First-principles data

1. ZrMg2S2O2 (space group Cm, no. 8): DFT (r2SCAN) mean electron mass 1.52 m_e
2. YSc2Pd3 (space group P4/mmm), +1.6% biaxial strain in the (001) plane: hybrid DFT (HSE06) theoretical band gap 0.00 eV
3. Ba2Sb (space group I4/mmm): r²SCAN+rVV10 colour CIELAB (L*) 66, colour CIELAB (a*) -2, colour CIELAB (b*) 0.00, colour CIELAB (C*) 2
4. Sc4Bi3Te (space group Cmmm): r²SCAN+rVV10 mean phonon frequency (Sc) 171 cm-1, mean phonon frequency (Bi) 88 cm-1, mean phonon frequency (Te) 106 cm-1
5. Sc3In (space group Pm-3m), (111) surface, ending in Sc3In over Sc3In: DFT (r2SCAN) work function 3.82 eV
6. Ca8Te3SeH8 (space group C2/m): DFT-PBEsol theoretical smallest direct gap 1.250 eV
7. ordered AuIn0.5Ga1.5 (space group P-4m2, no. 115): DFT (r2SCAN) mean Bader charge (Au) -1.10 e, mean Bader charge (In) 0.67 e, mean Bader charge (Ga) 0.51 e
8. Ti2Sb2O7 (space group P21, no. 4): r²SCAN+U density 5.22 g/cm³, energy above competing phases 75 meV/atom
9. Ru2NbHf (space group P4/mmm, no. 123): DFT (r2SCAN) mean Bader charge (Hf) 1.55 e, mean Bader charge (Nb) 1.13 e, mean Bader charge (Ru) -1.34 e
10. Zn2Cd2NaP3 (space group R-3m, no. 166): DFT (r2SCAN) electron mass (in the ab plane) 0.42 m_e, electron mass (along c) 0.22 m_e
11. Pd2HfLa (space group P4/mmm, no. 123): rev-vdW-DF2 (remark: doubtful: it includes the strain energy of another functional's geometry) energy of formation -0.73 eV/atom
12. ZnTe(001) covered by Ru2Si: DFT (r2SCAN) interface energy 1.53 J/m²
13. ScPO4 (space group C2221): hybrid DFT (HSE06) theoretical band gap 6.72 eV; vs observed: ScPO4 (I41/amd): optical gap 7.5 eV (powder, exciton peak in VUV luminescence excitation spectrum)
14. ordered Zr0.75Ti0.25Zn2 (space group P3m1, no. 156): DFT (r2SCAN) energy of formation -0.35 eV/atom
15. Ni5SiB (space group P4/nbm): DFT (r2SCAN) shear modulus 86 GPa, Young's modulus 230 GPa
16. C10H13N3O3 (space group P21, no. 4): r²SCAN+rVV10 shifted to the HSE06 gap refractive index at long wavelengths 1.93, electronic permittivity 3.71, refractive index at 589 nm 2.25, birefringence at long wavelengths 0.553, birefringence at 589 nm 1.128, onset of direct absorption at 1 per μm 2.52 eV
17. monoclinic Lu2WO6(001)/cubic ZrO2(110) stack: r²SCAN+rVV10 work of separation 3.16 J/m², shortest distance across 1.87 Å, interface dipole 1.21 eV
18. orthorhombic RuP2(010)/monoclinic ScAl3N4(010) [wurtzite (11-20)] heterojunction, coincidence cell 2: r²SCAN+rVV10 with HSE06 band edges valence offset (film less substrate) 1.89 eV, conduction offset (film less substrate) -2.11 eV
19. FeMgF4 (space group Cmmm, no. 65): r²SCAN+U shear modulus 38.9 GPa, Young's modulus 104 GPa, Poisson ratio 0.34, density 3.73 g/cm³, hydrostatic bulk modulus 108 GPa, universal anisotropy index 2.1
20. Cu5Al2Te7 (space group C2): r²SCAN+rVV10 states at the Fermi level 0.52 per eV per atom
21. Pt7PdSi2 (space group I4/mmm, no. 139): DFT (r2SCAN) shear modulus 71.7 GPa, Young's modulus 195 GPa, Poisson ratio 0.36, density 16.5 g/cm³, hydrostatic bulk modulus 232 GPa, universal anisotropy index 0.61
22. Sn3InRh (space group C2/m, no. 12): DFT (r2SCAN) bulk modulus 78 GPa
23. Cu4Hf3Si6 (space group I4/mmm, no. 139): DFT (r2SCAN) elastic constant (C11) 264 GPa, elastic constant (C12) 91.8 GPa, elastic constant (C13) 101 GPa, elastic constant (C33) 210 GPa, elastic constant (C44) 111 GPa, elastic constant (C66) 113 GPa
24. SiO2 (space group Ama2, no. 40): HSE06+BSE binding energy of the lowest direct exciton 1.350 eV, refractive index at 589 nm with excitons 1.523; vs observed: SiO2 (quartz): refractive index 1.544 (at 589 nm, uniaxial crystal); SiO2 (α-quartz, P3121): exciton binding energy 0.6 eV (single crystal, approximate, absorption edge minus first exciton peak)
25. Ir2NiSr2 (space group Immm, no. 71): DFT (r2SCAN) states at the Fermi level 0.43 per eV per atom
26. MnCu4Si2S7 (space group C2, no. 5): DFT (r2SCAN) mean phonon frequency (Cu) 116 cm-1, mean phonon frequency (Mn) 156 cm-1, mean phonon frequency (Si) 372 cm-1, mean phonon frequency (S) 283 cm-1
27. Al2AgIr2CrTi2 (space group P-4m2, no. 115): DFT (r2SCAN) states at Fermi level with spin-orbit coupling 0.44 per eV per atom
28. NiRhAsO6 (space group P-31c): r²SCAN+U rms displacement along one axis at 298 K (Ni) 0.067 Å, rms displacement along one axis at 298 K (Rh) 0.053 Å, rms displacement along one axis at 298 K (As) 0.059 Å, rms displacement along one axis at 298 K (O) 0.069 Å
29. CoNb (space group Pm-3m, no. 221): DFT (r2SCAN) shear modulus 83.1 GPa, Young's modulus 219 GPa
30. Co2MnHf8 (space group C2/m, no. 12): DFT (r2SCAN) absorption of a small sphere in water (400 to 700 nm) 10 μm²/μm³, absorption of a small sphere in water (700 to 1350 nm) 3.9 μm²/μm³
31. LiNaRbP (space group R3m, no. 160): PET-OMat-S (machine-learned potential) shear modulus (Hill average) 7.93 GPa, Young's modulus (Hill average) 20.31 GPa, elastic constant C11 43.37 GPa, elastic constant C12 10.61 GPa, elastic constant C13 3.83 GPa, elastic constant C33 23.85 GPa
32. In2Ag8Mg (space group C2/m, no. 12): DFT (r2SCAN) elastic constant (C11) 114 GPa, elastic constant (C12) 86.7 GPa, elastic constant (C13) 56.0 GPa, elastic constant (C22) 96.9 GPa, elastic constant (C23) 86.4 GPa, elastic constant (C33) 126 GPa